We ran r2SCAN on orthorhombic BaSiN2 [Cmce, No. 64] and found that its lattice thermal conductivity along a at 300 K by the Boltzmann equation in r2SCAN is 9.96 W/(m K), its lattice thermal conductivity along b at 300 K by the Boltzmann equation in r2SCAN is 3.85 W/(m K), its lattice thermal conductivity along c at 300 K by the Boltzmann equation in r2SCAN is 9.10 W/(m K), its free path beyond which half of the heat is carried at 300 K by the Boltzmann equation in r2SCAN is 29.7 nm, its mean lattice thermal conductivity with one isotope of each element at 300 K by the Boltzmann equation in r2SCAN is 7.69 W/(m K) and its share of the heat-carrying phonons' scattering that is by four-phonon collisions at 300 K by the Boltzmann equation in r2SCAN is 5.4 %.
We ran r²SCAN+U on monoclinic FeMn3RbO8 [Cm, No. 8] and found that its hole mass (along b) is 2.3 m_e.
We ran PET-OMAD-S (machine-learned potential) on CdCN2 [R-3m] (+3.6% shear strain between [11-20] and [1-100]) and found that its lowest optical phonon at the zone centre (negative if imaginary) is 180.0 cm⁻¹.
When the La0.6Hf0.4O1.46N0.16/4H-SiC interface is calculated with r2SCAN (remark: a learned potential made the glass), the insulator density is 7.251 g/cm³ and the insulator's optical permittivity is 4.419.
We ran r2SCAN on rock-salt HfN [Fm-3m, No. 225] and found that its mean linear thermal expansion at 300 K is 6.9 ppm/K, its mean linear thermal expansion from 300 to 1000 K is 8.0 ppm/K, its fully quasi harmonic thermal expansion at 300 K is 7.1 ppm/K, its mean Gruneisen parameter at 300 K is 1.97, its thermal pressure at 300 K is 5.7 MPa/K and its zero point swelling is 0.56 % of volume. When it is measured, the linear thermal expansion coefficient is 6.9 10⁻⁶/K (cubic B1, 273 to 1273 K).
We ran r2SCAN on La2NiGa4Sn2 [I4/mmm] and found that its resistivity times mean free path along worst axis is 18.5 ×10⁻¹⁶ Ω m².
When cubic ZrRu2Ge [Fm-3m, No. 225] is calculated with r²SCAN+rVV10, the formation energy is -0.7 eV per atom.
When orthorhombic PtY2Sb [Amm2, No. 38] is calculated with r²SCAN+rVV10, the volume is 25 Å³ per atom.
We ran r²SCAN+rVV10 on monoclinic Sc2GeTe4 [C2/m, No. 12] and found that its bulk modulus is 43 GPa.
We ran HSE06 on monoclinic C9H10AgNO3 [P21, No. 4] and found that its theoretical band gap is 4.4 eV.
We ran r²SCAN shifted to the HSE06 gap with spin–orbit coupling on monoclinic NpK5O6 [C2/m, No. 12] and found that its refractive index at long wavelengths is 1.78, its electronic permittivity is 3.18, its refractive index at 589 nm is 1.83, its birefringence at long wavelengths is 0.013, its birefringence at 589 nm is 0.016 and its Abbe number is 21.
When hohmannite (Fe2O(SO4)2·8H2O) [P-1] is calculated with HSE06, the theoretical least direct gap is 4.12 eV.
We ran r2SCAN on cubic Ga2Ni6La3 [Im-3m, No. 229] and found that its formation energy is -0.4 eV per atom.
When c-BN(001) contacted by HfW2 is calculated with r²SCAN with HSE06 band edges (remark: this method failed its lab check), the electron barrier is 3.51 eV and the hole barrier is 2.27 eV.
We ran r2SCAN on calcite-type AlBO3 and found that its volume is 8 Å³ per atom. Experimentally, AlBO3 (R-3c) has a volume of 7.91 Å³/atom (diffraction).
We ran r2SCAN on CaPdZn3 [Cmcm] and found that its volume is 19 Å³ per atom.
We ran r²SCAN+rVV10 on the (100) surface of RbSr2BiO5 [Immm] and found that its surface energy is 0.9 J/m².
We ran PBEsol on orthorhombic ZnPt2Ti3 [Pmma, No. 51] and found that its density of states within about 0.4 eV of the Fermi level is 0.956 states/eV per atom and its largest spin moment on one atom is 0.000 μB.
When rhombohedral GaZnAsS [R3m, No. 160] is calculated with PBEsol, the formation energy is -0.5 eV per atom.
When orthorhombic SnAg2Sc3 [Cmmm, No. 65] is calculated with r2SCAN (remark: metallic, and in good metals electrons carry most of the heat), the bulk over shear modulus is 3.44, the longitudinal sound speed is 4.29 km/s, the transverse sound speed is 1.96 km/s, the mean sound speed is 2.21 km/s, the Debye temperature is 239 K and the minimum lattice thermal conductivity is 0.60 W/(m K).
We ran r²SCANh on monoclinic Ti2BiNaO2F8 [C2, No. 5] and found that its formation energy is -3.2 eV per atom.
We ran r2SCAN on trigonal Sn2AlBa2F11 [P32, No. 145] and found that its volume is 16 Å³ per atom.
When cubic BiMn6O12P [F-43m, No. 216] is calculated with r²SCAN+U, the net magnetic moment is 1.3 μB per atom.
When the (11-20) surface of MgPb2S2Se [P3m1] (8.1 Å film) is calculated with HSE03, the surface ionization energy is 5.3 eV.